## CaMnF6 (R-3, rhombohedral)
r2SCAN+U results
heat capacity at constant volume (50 K): 35.2 J/(mol K)
heat capacity at constant volume (100 K): 76.8 J/(mol K)
heat capacity at constant volume (200 K): 133.6 J/(mol K)
heat capacity at constant volume (298 K): 160.8 J/(mol K)
heat capacity at constant volume (600 K): 188.0 J/(mol K)
heat capacity at constant volume (1000 K): 195.2 J/(mol K)

## La2MnZnC (P4/mmm, tetragonal)
DFT (r2SCAN) results
formation energy relative to the convex hull: 23 meV per atom
cohesive energy E_c: 4.29 eV per atom
electronic density of states at the Fermi level N(E_F): 0.73 per eV per atom
unrenormalised electronic heat capacity coefficient: 8.60 mJ/(mol K²)
ρ_calc: 6.10 g/cm3

## Y2AlSn (P2_1/m, monoclinic)
DFT (r2SCAN) results
formation energy relative to the convex hull: 58 meV per atom
cohesive energy E_c: 4.48 eV per atom
electronic density of states at the Fermi level N(E_F): 0.65 per eV per atom
unrenormalised electronic heat capacity coefficient: 6.16 mJ/(mol K²)
ρ_calc: 5.09 g/cm3
ΔH_f (incl. SOC): -0.709 eV per atom

## CrNi14Rh (Amm2, orthorhombic)
DFT (r2SCAN) results
formation energy relative to the convex hull: 54 meV per atom
cohesive energy E_c: 4.59 eV per atom
electronic density of states at the Fermi level N(E_F): 1.14 per eV per atom
unrenormalised electronic heat capacity coefficient: 43.0 mJ/(mol K²)
ρ_calc: 9.26 g/cm3

## Nb3VSn2C2 (P3m1, trigonal)
DFT (r2SCAN) results
formation energy relative to the convex hull: 22 meV per atom
cohesive energy E_c: 6.16 eV per atom
electronic density of states at the Fermi level N(E_F): 0.52 per eV per atom
unrenormalised electronic heat capacity coefficient: 9.84 mJ/(mol K²)
ρ_calc: 8.00 g/cm3
ΔH_f (incl. SOC): -0.450 eV per atom

## SnSi4C5 (I-4m2, tetragonal)
DFT-PBEsol results
frequency of the lowest Γ-point optical mode (negative values denote imaginary frequencies): 139.6 cm⁻¹
directionally averaged linear coefficient of thermal expansion (CTE) at 300 K: 2.515 10⁻⁶/K
Gruneisen gamma at 300 K: 0.699
C_p(300 K): 148.5 J/(mol K)
entropy at 298.15 K: 115.1 J/(mol K)

## BaAu6Sb4 (P-6, hexagonal)
DFT (r2SCAN) results
formation energy relative to the convex hull: 75 meV per atom
cohesive energy E_c: 3.22 eV per atom
electronic density of states at the Fermi level N(E_F): 0.36 per eV per atom
unrenormalised electronic heat capacity coefficient: 9.3 mJ/(mol K²)
ρ_calc: 11.17 g/cm3
ΔH_f (incl. SOC): -0.244 eV per atom

## W2TaNbC4 (Pmmm)
PBEsol+DMFT results
electronic specific heat coefficient C_el/T: 7.824 mJ/(mol K²)

## La2Ni4CuB4 (C2/m, monoclinic)
DFT (r2SCAN) results
formation energy relative to the convex hull: 6 meV per atom
cohesive energy E_c: 5.47 eV per atom
electronic density of states at the Fermi level N(E_F): 0.46 per eV per atom
unrenormalised electronic heat capacity coefficient: 12.0 mJ/(mol K²)
ρ_calc: 7.28 g/cm3

## WCo5 (Amm2, orthorhombic)
PBEsol+DMFT results
electronic specific heat coefficient C_el/T: 50.058 mJ/(mol K²)

## Ag2CdSnTe4 (I-4, tetragonal)
r2SCAN+rVV10, harmonic results
edge wavenumber ratio ν_high/ν_low for the first gap in the r2SCAN lattice vibration spectrum (1 in the absence of a gap): 1.06
DFT-r2SCAN zero point energy: 18.7 meV per atom
r2SCAN vibrational entropy at 298 K: 387.2 J/(mol K)

## chalcopyrite AgAlTe2
r2SCAN+rVV10 results
V(300 K): 30.45 Å3/atom
crystal density (300 K): 5.32 g/cm3
static bulk modulus: 50 GPa
bulk modulus B at 0 K: 49 GPa
bulk modulus B at 300 K: 48 GPa
heat capacity C_p at 300 K: 94.8 J/(mol K)
experiment: volume 29.31 Å³/atom (diffraction)

## Sc3NbCo4 (I4/mmm)
DFT (r2SCAN) results
formation energy relative to the convex hull: 0.0 meV per atom
cohesive energy E_c: 4.95 eV per atom
electronic density of states at the Fermi level N(E_F): 0.39 per eV per atom
unrenormalised electronic heat capacity coefficient: 7.44 mJ/(mol K²)
ρ_calc: 6.31 g/cm3

## CaMgRh (Imma, orthorhombic)
DFT (r2SCAN) results
formation energy relative to the convex hull: 55 meV per atom
cohesive energy E_c: 3.43 eV per atom
electronic density of states at the Fermi level N(E_F): 0.46 per eV per atom
unrenormalised electronic heat capacity coefficient: 3.27 mJ/(mol K²)
ρ_calc: 4.47 g/cm3

## TiNbCN (P4/mmm, tetragonal)
DFT (r2SCAN) results
entropy at 298.15 K: 67.40 J/(mol K)

## LaRuAsO (P4/nmm, tetragonal)
PBEsol+DMFT results
electronic specific heat coefficient C_el/T: 2.964 mJ/(mol K²)

## ScTiCo2 (Cmmm, orthorhombic)
PBEsol+DMFT results
electronic specific heat coefficient C_el/T: 15.644 mJ/(mol K²)

## Y2NiGa8 (P4/mmm, tetragonal)
DFT (r2SCAN) results
formation energy relative to the convex hull: 35 meV per atom
cohesive energy E_c: 3.74 eV per atom
electronic density of states at the Fermi level N(E_F): 0.32 per eV per atom
unrenormalised electronic heat capacity coefficient: 8.2 mJ/(mol K²)
ρ_calc: 6.72 g/cm3

## PdHf2O6 (Pnma)
PET-MAD, harmonic, at constant volume, on a structure that the potential relaxed and DFT didn't results
MLIP harmonic C_V(298 K): 165.6 J/(mol K)

## Cu3BS4 (I-42m, tetragonal)
DFT (r2SCAN) results
formation energy relative to the convex hull: 0.0 meV per atom
cohesive energy E_c: 4.11 eV per atom
electronic density of states at the Fermi level N(E_F): 0.59 per eV per atom
unrenormalised electronic heat capacity coefficient: 11.12 mJ/(mol K²)
ρ_calc: 4.37 g/cm3

## NbRh6Zn5 (Cmmm, orthorhombic)
DFT (r2SCAN) results
formation energy relative to the convex hull: 0.0 meV per atom
cohesive energy E_c: 4.42 eV per atom
electronic density of states at the Fermi level N(E_F): 0.37 per eV per atom
unrenormalised electronic heat capacity coefficient: 10.4 mJ/(mol K²)
ρ_calc: 10.47 g/cm3

## La2AgPO2 (P6_3/mmc, hexagonal)
r2SCAN, harmonic results
edge wavenumber ratio ν_high/ν_low for the first gap in the r2SCAN lattice vibration spectrum (1 in the absence of a gap): 1.05
DFT-r2SCAN zero point energy: 38.4 meV per atom
r2SCAN vibrational entropy at 298 K: 185.4 J/(mol K)

## V3HfCN3 (I4mm), on the lattice of Ti3HfCN3
PBEsol+DMFT results
electronic specific heat coefficient C_el/T: 35.952 mJ/(mol K²)

## MnRuIr4 (P2/m, monoclinic)
PBEsol+DMFT results
electronic specific heat coefficient C_el/T: 31.026 mJ/(mol K²)

## NiSiP2(11-20) surface (P3m1, trigonal), d_slab = 3.4 Å
PBEsol+DMFT results
electronic specific heat coefficient C_el/T: 9.440 mJ/(mol K²)

## LaIr2Zn5 (Immm)
DFT (r2SCAN) results
formation energy relative to the convex hull: 72 meV per atom
cohesive energy E_c: 3.58 eV per atom
electronic density of states at the Fermi level N(E_F): 0.33 per eV per atom
unrenormalised electronic heat capacity coefficient: 6.32 mJ/(mol K²)
ρ_calc: 9.85 g/cm3
ΔH_f (incl. SOC): -0.382 eV per atom

## CuNiCo4 (F-43m, cubic), at the lattice parameters of TiNiCo4
PBEsol+DMFT results
electronic specific heat coefficient C_el/T: 194.58 mJ/(mol K²)

## Sc3AlSi2 (Cmcm, orthorhombic)
r2SCAN, quasi-harmonic to first order, at constant pressure, with the electrons' part, if any results
heat capacity at constant pressure at 300 K (r2SCAN): 136.8 J/(mol K)

## Bi8Se7 (P-3m1)
r2SCAN+rVV10 results
vibrational entropy at 50 K: 153 J/(mol K)
vibrational entropy at 100 K: 342 J/(mol K)
vibrational entropy at 200 K: 578 J/(mol K)
vibrational entropy at 298 K: 723 J/(mol K)
vibrational entropy at 600 K: 982 J/(mol K)
vibrational entropy at 1000 K: 1173 J/(mol K)
experiment: standard entropy 814.9 J/(mol K) (powder, 298 K, EMF of concentration cells)

## ZrNiGa (P6_3/mmc, hexagonal)
PBEsol+DMFT results
electronic specific heat coefficient C_el/T: 8.094 mJ/(mol K²)

## FeB-type YbAg
DFT (r2SCAN) results
formation energy relative to the convex hull: 0.0 meV per atom
cohesive energy E_c: 2.79 eV per atom
electronic density of states at the Fermi level N(E_F): 0.79 per eV per atom
unrenormalised electronic heat capacity coefficient: 3.74 mJ/(mol K²)
ρ_calc: 9.26 g/cm3
ΔH_f (incl. SOC): -0.346 eV per atom
experiment: density 8.75 g/cm³ (low-temperature form, FeB type, X-ray density, X-ray diffraction)

## AgBi3S5 (C2/m)
DFT (r2SCAN) results
vibrational entropy at 50 K: 72.9 J/(mol K)
vibrational entropy at 100 K: 159.3 J/(mol K)
vibrational entropy at 200 K: 286.2 J/(mol K)
vibrational entropy at 298 K: 369.0 J/(mol K)
vibrational entropy at 600 K: 522.0 J/(mol K)
vibrational entropy at 1000 K: 635.4 J/(mol K)
experiment: standard entropy 367.5 J/(mol K) (298 K, EMF)